We ran r2SCAN on TlHgGaF6 (space group P312, #149) and found that its effective mass of electrons is 0.77 m0.
When PdCu3(110) on top of CdF2(110) is calculated with r²SCAN+rVV10 (remark: this method failed a lab check: work of separation), the ideal work of separation (W_sep) is 1.54 J/m^2.
When Ca2Ag5Zn4 (space group Immm, #71) is calculated with r2SCAN, the average Ca Bader charge is 1.40 e, the average Ag Bader charge is -0.49 e and the average Zn Bader charge is -0.09 e.
We ran r2SCAN on Cu15InAl4 (space group P4/mmm, #123) and found that its real part of the dielectric constant at a wavelength of 633 nm is -8.1 and its ε″(633 nm) is 2.5.
We ran r2SCAN on ZrCu (space group Pnma) and found that its ħω_p (intraband, unscreened) is 2.58 eV, its minimum Drude plasma frequency over polarization directions is 2.25 eV, its lowest volume plasmon energy Ep is 15.12 eV, its −ε1/ε2 at 633 nm is 0.16, its solar absorptance αs (opaque) is 42 % and its luminous transmittance of a 10 nm thick film is 26 %.
When Chevrel-phase Mo3Te4 (+0.8% biaxial strain in the (11-20) plane) is calculated with r2SCAN, the average volume per atom is 27 Å³/atom. Experimentally, unstrained Mo3Te4 (R-3) has a volume of 24.94 Å³/atom (293 K, diffraction).
We ran r2SCAN on Dy5Ni2In4 (space group Pbam, #55) and found that its average volume per atom is 23 Å³/atom.
When Ca8MgZn2 (space group C2/m) is calculated with r2SCAN, the net magnetization is 0.004 T and the spin polarization at the Fermi level is 19 %.
We ran r²SCAN+rVV10 on Fm-3m HoTe(100) on P4/nmm ThOSe(001) and found that its shortest distance across the interface is 2.84 angstrom and its interface dipole barrier is -1.55 eV.
We ran r²SCAN+rVV10 on Cs2UNp2Se6 (space group C2/m, #12) and found that its formation enthalpy is -1.7 eV atom⁻¹.
We ran r2SCAN on Al3Sn(BO3)4 (space group R32, #155) and found that its square root of the c-axis mean-square displacement (MSD) of O at 298 K is 0.078 angstrom and its rms vibrational amplitude of oxygen in a direction perpendicular to c at 298 K is 0.068 angstrom.
When a sheet of PtSnMoS6 (space group P312) (2 layers) is calculated with r²SCAN+rVV10 (remark: doubtful: the cells may differ in a second way, such as a distortion that only some of them made, so their differences needn't come from the stated change), the surface ionization potential (IP) is 5.9 eV.
When n-type conduction in AgAl5Te8 (space group P-42m, #111) is calculated with r²SCAN+SOC, the Seebeck coefficient at 900 K and a carrier concentration of 1e+18 cm⁻³ is -684 uV/K, the Seebeck coefficient at 900 K and a carrier concentration of 1e+19 cm⁻³ is -492 uV/K, the Seebeck coefficient at 900 K and a carrier concentration of 1e+20 cm⁻³ is -299 uV/K and the Seebeck coefficient at 900 K and a carrier concentration of 1e+21 cm⁻³ is -130 uV/K.
When H in an interstitial position in Ca3ZrSi2O9 (space group P21/c, #14) is calculated with HSE06 (remark: further charges may be stable), the (+/-) charge transition level above the VBM is 4.30 eV and the (+/-) charge transition level below the CBM is 2.03 eV.
When a complex of H in an interstitial position and F in an interstitial position in InGaZnO4 (space group P2/m, #10) (an ordered alloy) is calculated with HSE06, the (+/0) charge transition level above the VBM is 0.56 eV and the (+/0) charge transition level below the CBM is 2.43 eV.
We ran LDA on a (100)-oriented Mo2RuNi surface (space group I4/mmm, #139) (3.8 Å film) (remark: doubtful: it includes the strain energy of another functional's geometry) and found that its surface energy σ is 3.3 J/m^2.
When TiMnPt6 (space group P4/mmm, #123) is calculated with r2SCAN, the bulk elastic modulus is 241 GPa.
We ran r²SCAN+rVV10 on Rb2SiSe4 (space group C2/m, #12) and found that its effective electron mass at 16° to the a* axis is 0.91 m0, its electron effective mass along the b axis is 1.0 m0 and its me* at 16° from c is 5.5 m0.
When SrPd2SnP (space group I4mm) (on the lattice of SrPd2GeP) is calculated with r2SCAN, the mean nearest-neighbour distance is 2.576 angstrom and the mean bond length between the Sn site and its 5 nearest neighbours is 2.590 angstrom.
When Ga6PAs5 (space group C2, #5) (+2% uniaxial strain along [100]) is calculated with GW (G0W0 from PBEsol), the computed smallest direct gap is 1.270 eV.
When Ir(001)/Nb2O5(100) is calculated with r²SCAN+rVV10, the equilibrium interfacial distance d0 is 1.59 angstrom.
We ran r2SCAN on beta-SrGe(PO4)2 and found that its average volume per atom is 12 Å³/atom. Measurements on SrGe(PO4)2 (C2/c) find a volume of 12.17 Å³/atom (293 K, diffraction).
When SrMgAl (space group Pnma, #62) is calculated with r2SCAN, the hyperbolic window width is 0.00 eV and the average interband dielectric loss factor ε″ over the 800–2500 nm band is 30.
We ran rVV10 on a sheet of Mo2SSe3 (space group Pmc21) (2 layers) (remark: doubtful) and found that its surface ionization potential (IP) is 5.6 eV.
When perovskite InCrO3 is calculated with r²SCAN+U, the number of electrons in occupied 5s states per In atom is 0.6, the normalized first moment of the occupied In 5s projected density of states about the VBM is -5.58 eV, the number of electrons in occupied 5p states per In atom is 0.7, the normalized first moment of the occupied In 5p projected density of states about the VBM is -4.15 eV, the number of electrons in occupied 3d states per Cr atom is 4.1 and the normalized first moment of the occupied Cr 3d projected density of states about the VBM is -2.14 eV.
When MnV4Se8 (space group F-43m, #216) is calculated with r2SCAN, the lattice vibrational free energy at 50 K is 32 meV per atom, the lattice vibrational free energy at 100 K is 29 meV per atom, the lattice vibrational free energy at 200 K is 11 meV per atom, the lattice vibrational free energy at 298 K is -18 meV per atom, the lattice vibrational free energy at 600 K is -149 meV per atom and the lattice vibrational free energy at 1000 K is -382 meV per atom.
When NaNdO2 (space group R-3m, #166) (at 3 GPa) is calculated with PBEsol, the average volume per atom is 14 Å³/atom.
We ran r2SCAN on Rb3CmO4 (space group P2/c, #13) and found that its opposite-spin valence band edge below the VBM is 1.05 eV and its conduction band edge splitting ΔEc between spin channels is 1.98 eV.
When Rb2CeTeO6 (space group Fm-3m) is calculated with r²SCAN shifted to the HSE06 gap, the threshold energy for direct absorption of 10 per micrometer is 3.51 eV, the linear absorption coefficient (direct transitions, 589 nm) is 0.00 per μm and the ideal solar cell efficiency for a 0.5 μm thick absorber with direct absorption only is 1.3 %.
We ran HSE06 on L10 AuCu (space group P4/mmm) (-1% uniaxial strain along [100]) and found that its lowest optical-branch frequency at the BZ center (negative for an imaginary mode) is 126.7 1/cm.
We ran LDA on YAuO2 (space group P63/mmc, #194) and found that its computed energy band gap is 2.6 eV.
We ran r²SCAN+U+rVV10 on TlAg2MoBr8 (space group P-1, #2) and found that its magnitude of the Mo quadrupole coupling constant is 2.78 MHz and its position of the highest-frequency peak in the molybdenum NQR spectrum is 0.830 MHz.